[hybrid DFT (HSE06)] TaRu3In2 in P4/mmm: lowest optical phonon at the zone centre (negative if imaginary) = 84.68 cm⁻¹
[DFT (PBEsol)] stannite Cu2ZnSiTe4, biaxial ε_∥ = -1.2%, (100) plane: lowest optical phonon at the zone centre (negative if imaginary) = 49.94 cm⁻¹
[DFT (PBEsol)] MgHg4Se2Te3 in R3m: lowest optical phonon at the zone centre (negative if imaginary) = 15.16 cm⁻¹
[MACE-MPA-0 (machine-learned potential)] CsTiI3 in P63/mmc: lowest optical phonon at the zone centre (negative if imaginary) = -72.41 cm⁻¹
[MACE-MPA-0+D3(BJ) (machine-learned potential)] AcScTeO6 in P312, +2% uniaxial deformation along [0001]: lowest optical phonon at the zone centre (negative if imaginary) = 101.3 cm⁻¹
[DFT (PBEsol)] Ni2PbO4 in Fd-3m (remark: doubtful): lowest optical phonon at the zone centre (negative if imaginary) = -97.92 cm⁻¹
[hybrid DFT (HSE06)] SiO2 in P6_322, +2.4% axial strain along [0001] at fixed cross-section: lowest optical phonon at the zone centre (negative if imaginary) = 44.21 cm⁻¹
[hybrid DFT (HSE06)] TlGeI3 in R-3: lowest optical phonon at the zone centre (negative if imaginary) = 13.84 cm⁻¹
[PET-OMat-S (machine-learned potential)] Ga2Sb2NP3 in P3m1: lowest optical phonon at the zone centre (negative if imaginary) = -25.82 cm⁻¹
[PET-OMAD-S (machine-learned potential)] BaCuSi2 in R-3m: lowest optical phonon at the zone centre (negative if imaginary) = 117.9 cm⁻¹
[DFT (PBEsol)] ZnSnN2 in R3m: lowest optical phonon at the zone centre (negative if imaginary) = 91.64 cm⁻¹, mean lattice thermal conductivity at 300 K = 47.59 W/(m K), lattice thermal conductivity across the c axis at 300 K = 54.69 W/(m K), mean lattice thermal conductivity at 300 K with a single isotope of each element = 55.80 W/(m K)
[DFT (r2SCAN)] BeHF in I2_12_12_1, biaxial ε_∥ = -1%, (100) plane: lowest optical phonon at the zone centre (negative if imaginary) = 134.0 cm⁻¹, mean electronic relative permittivity = 2.095, long-wavelength refractive index (mean over directions) = 1.447
[DFT (PBEsol)] BeZn2Se3 in Imm2: lowest optical phonon at the zone centre (negative if imaginary) = 68.52 cm⁻¹, mean electronic relative permittivity = 6.900, long-wavelength refractive index (mean over directions) = 2.627; vs lab value: BeZn2Se3 (alloy, F-43m): refractive index = 2.4187 (ellipsometry in the visible)
[DFT (PBEsol)] Ca3SbBrCl2 in P4/mmm: lowest optical phonon at the zone centre (negative if imaginary) = 38.07 cm⁻¹, mean electronic relative permittivity = 4.998, long-wavelength refractive index (mean over directions) = 2.236
[DFT (PBEsol)] CdCuVO4 in Cm (remark: doubtful): lowest optical phonon at the zone centre (negative if imaginary) = -174.0 cm⁻¹
[DFT (r2SCAN)] Mg2Hg3Zn3Se8 in P3m1: lowest optical phonon at the zone centre (negative if imaginary) = 14.73 cm⁻¹, lattice thermal conductivity across the c axis at 300 K = 1.562 W/(m K)
[HSE12s] PtZn3 in Pmm2: lowest optical phonon at the zone centre (negative if imaginary) = 85.03 cm⁻¹
[r²SCAN+D3(BJ)] InCl2Br in C2/m: lowest optical phonon at the zone centre (negative if imaginary) = 56.59 cm⁻¹
[DFT (PBEsol)] Ca2Pd2CoNiP4 in C222: lowest optical phonon at the zone centre (negative if imaginary) = 103.1 cm⁻¹
[DFT (PBEsol)] InScAl3N5 in R3m, +2.4% uniaxial strain along [0001], other dimensions held: lowest optical phonon at the zone centre (negative if imaginary) = 71.40 cm⁻¹, mean electronic relative permittivity = 5.887, long-wavelength refractive index (mean over directions) = 2.426
[DFT (r2SCAN)] Ti5Ga in Cmmm, +3% uniaxial strain along [001]: lowest optical phonon at the zone centre (negative if imaginary) = 162.8 cm⁻¹
[DFT (PBEsol)] PtAl6Ge2 in P-62m: lowest optical phonon at the zone centre (negative if imaginary) = 38.42 cm⁻¹, resistivity from phonons at 300 K (in the basal plane) = 35.05 μΩ cm, resistivity from phonons at 300 K (along c) = 14.80 μΩ cm, electron-phonon coupling constant λ = 0.596, electrons' mean free path at 300 K = 7.064 nm
[DFT (PBEsol)] W3Te4 in P63/m, -1.5% uniaxial strain along [1-100]: lowest optical phonon at the zone centre (negative if imaginary) = 53.03 cm⁻¹
[HISS] SbRh3 in Pm-3m, biaxial ε_∥ = +2.4%, (001) plane: lowest optical phonon at the zone centre (negative if imaginary) = 111.8 cm⁻¹